{"formula": "CuGeHo3S7", "sg": "#173", "xc": "DFT-r2SCAN", "remark": "signs depend on the cell's orientation", "d14 coefficient [pC/N]": -1.9, "d15 coefficient [pC/N]": -6.8, "d31 coefficient [pC/N]": -21.6, "d33 coefficient [pC/N]": 63.2}
{"formula": "C14H22CoN4O12", "sg": "#2", "xc": "r2SCAN+rVV10", "hole mass 12° off [1−10] [mₑ]": 36}
{"formula": "amorphous Hf0.48Y0.2Al0.17La0.15O0.7N0.7", "xc": "r2SCAN+rVV10", "remark": "a learned potential made the glass", "phonon heat capacity C_v(100 K) in the harmonic approximation [J/(g K)]": 0.134, "phonon heat capacity C_v(150 K) in the harmonic approximation [J/(g K)]": 0.194, "phonon heat capacity C_v(200 K) in the harmonic approximation [J/(g K)]": 0.242, "phonon heat capacity C_v(250 K) in the harmonic approximation [J/(g K)]": 0.277, "phonon heat capacity C_v(300 K) in the harmonic approximation [J/(g K)]": 0.304, "phonon heat capacity C_v(400 K) in the harmonic approximation [J/(g K)]": 0.337}
{"formula": "Mn2Se6Tl3Zr", "sg": "#12", "xc": "r2SCAN+rVV10", "Tl 6s partial density of states at the Fermi level per eV per Tl atom": 0.095, "Tl 6p partial density of states at the Fermi level per eV per Tl atom": 0.055, "Mn 3d partial density of states at the Fermi level per eV per Mn atom": 0.33, "Zr 4d partial density of states at the Fermi level per eV per Zr atom": 0.19, "Se 4p partial density of states at the Fermi level per eV per Se atom": 0.39}
{"formula": "BaGe2YZn2", "case": "(11-20) film, about 8 Å thick (on the ordered crystal's own axes)", "xc": "DFT-PBEsol", "unit cell dimension a [Å]": 7.334, "unit-cell parameter b [Å]": 8.831, "average nearest-neighbor distance ⟨d_NN⟩ [Å]": 2.678, "height difference Δz between the highest and lowest atoms [Å]": 6.687}
{"formula": "antifluorite dipotassium hexachloroplatinate", "case": "V_Pt defect", "xc": "r2SCAN+rVV10 with HSE06 band edges", "double donor level (2+/+) above E_v [eV]": 1.12, "double donor level (2+/+) below E_c [eV]": 1.94, "donor level (+/0) above E_v [eV]": 1.35, "donor level (+/0) below E_c [eV]": 1.72, "acceptor level (0/-) above E_v [eV]": 2.09, "acceptor level (0/-) below E_c [eV]": 0.98}
{"formula": "GeTi2", "sg": "#140", "xc": "DFT-r2SCAN", "mean interband ε″ (800–2500 nm)": 30}
{"formula": "C15 LaOs2", "measured": "volume 19.29 Å³/atom (diffraction)", "xc": "DFT-HSE06", "atomic volume [Å³ per atom]": 19.0}
{"formula": "S5SeSn3", "sg": "#156", "xc": "rev-vdW-DF2", "ΔH_f [eV atom⁻¹]": -0.22}
{"formula": "Ba2KN4Re", "sg": "#4", "xc": "DFT-r2SCAN", "splitting of the top two valence bands [eV]": 0.00}
{"formula": "Cr2Fe", "sg": "Cmcm", "xc": "AM05", "remark": "doubtful: it includes the strain energy of another functional's geometry", "total energy with respect to the Fmmm structure [meV per atom]": 44.05}
{"formula": "Be4AlO4N", "sg": "Imm2", "xc": "DFT-r2SCAN", "shear modulus [GPa]": 142, "Young's modulus E [GPa]": 347}
{"formula": "CrSc6Te2", "sg": "#189", "xc": "DFT-r2SCAN", "bulk modulus B_0 [GPa]": 66}
{"formula": "BaMn4Se8", "sg": "R-3m", "xc": "r2SCAN+rVV10", "DOS(E_F) [per eV per atom]": 0.63}
{"formula": "ReS7SeW3", "sg": "#156", "case": "Te_S defect (site 7 of 7), 1 in 21", "xc": "PET-MAD-S 1.6 (machine-learned potential)", "remark": "doubtful: it includes the strain energy of another functional's geometry", "energy of substitution [eV]": 1.51}
{"formula": "Au6CaY2", "sg": "#191", "xc": "DFT-r2SCAN", "optical absorption per unit volume of a small spherical particle in water between 400 and 700 nm [μm²/μm³]": 31, "optical absorption per unit volume of a small spherical particle in water between 700 and 1350 nm [μm²/μm³]": 7.3}
{"formula": "GaNdPt", "sg": "#62", "xc": "DFT-r2SCAN", "ΔH_f [eV atom⁻¹]": -1.13}
{"formula": "scheelite-type calcium selenate", "measured": "CaSeO4 (phase not stated): formation enthalpy -1112.1 kJ/mol (powder, 298 K, solution calorimetry)", "xc": "DFT-PBEsol", "ΔH_f [eV atom⁻¹]": -1.74}
{"formula": "B2Ru3Sm", "sg": "#191", "xc": "DFT-r2SCAN", "nearest-neighbour Ru–B distance [Å]": 2.19, "shortest Sm–Sm bond length [Å]": 3.02}
{"formula": "PbCl2-type thorium disulphide", "xc": "r2SCAN + SOC", "relaxation-time-normalized electrical conductivity of the undoped crystal at 900 K [×10¹⁸ per Ω m s]": 0.0013}
{"formula": "Ta6NiRh5", "sg": "Immm", "xc": "DFT-r2SCAN", "Ta 5d partial density of states at the Fermi level per eV per Ta atom": 0.89, "Ni 3d partial density of states at the Fermi level per eV per Ni atom": 0.39, "Rh 4d partial density of states at the Fermi level per eV per Rh atom": 0.37}
{"formula": "GaInS3TeZn", "sg": "#1", "xc": "r2SCAN+rVV10", "magnitude of e²qQ/h at the In site [MHz]": 58.1, "position of the highest-frequency peak in the indium NQR spectrum [MHz]": 9.68, "Ga-site V_zz [×10²¹ V/m²]": 0.92, "electric field gradient asymmetry η at the gallium nucleus": 0.64, "magnitude of e²qQ/h at the Ga site [MHz]": 3.81, "position of the highest-frequency peak in the gallium NQR spectrum [MHz]": 2.03}
{"formula": "GeRhZn2", "sg": "#194", "xc": "DFT-r2SCAN", "shear modulus [GPa]": 54.5, "Young's modulus E [GPa]": 145, "negative ratio of transverse to axial strain": 0.33, "crystallographic density D_x [g/cm^3]": 8.39, "bulk modulus (K) [GPa]": 135, "universal anisotropy index (5G_V/G_R + K_V/K_R − 6)": 0.80}
{"formula": "IrPTe", "sg": "#61", "case": "S_P defect", "xc": "r2SCAN with HSE06 band edges", "no. of unpaired electrons for defect charge +1": 0.00, "no. of unpaired electrons for defect charge 0": 1}
{"formula": "O8Pb2Sn3", "sg": "#12", "xc": "DFT-PBEsol", "m_e* [mₑ]": 0.39}
{"formula": "caesium tetrachloropalladate(II)", "sg": "#123", "case": "at 300 K", "xc": "r2SCAN+rVV10", "κ_lat (a axis) [W m⁻¹ K⁻¹]": 0.69, "b-axis lattice thermal conductivity [W m⁻¹ K⁻¹]": 0.69, "phonon thermal conductivity parallel to c [W m⁻¹ K⁻¹]": 0.92}
{"formula": "ordered Cd0.5Zn0.5Se", "sg": "#122", "xc": "r2SCAN+rVV10", "m_e* [mₑ]": 0.12}
{"formula": "Nb3Au", "sg": "Pm-3n", "case": "+1% biaxial strain in the (110) plane, other dimensions held", "xc": "DFT-PBEsol", "lowest optical phonon frequency at Γ (imaginary shown as negative) [cm-1]": 79.25}
{"formula": "(0 1 0) lithium tetrabromogallate surface", "sg": "#14", "case": "terminated by Li over Br, from the bulk band edges", "xc": "DFT-HSE06", "VBM depth below vacuum [eV]": 7.94}
{"formula": "TaGe2", "sg": "P6222", "xc": "DFT-r2SCAN", "ε′(633 nm)": 23, "ε″(633 nm)": 28}
{"formula": "Ba2GeP2", "sg": "P21/c", "xc": "r2SCAN and r2SCAN+rVV10", "ε(0)": 16.7}
{"formula": "Mg2O9Pt2Sc2", "sg": "#165", "xc": "DFT-HSE06", "calculated band gap E_g [eV]": 3.87}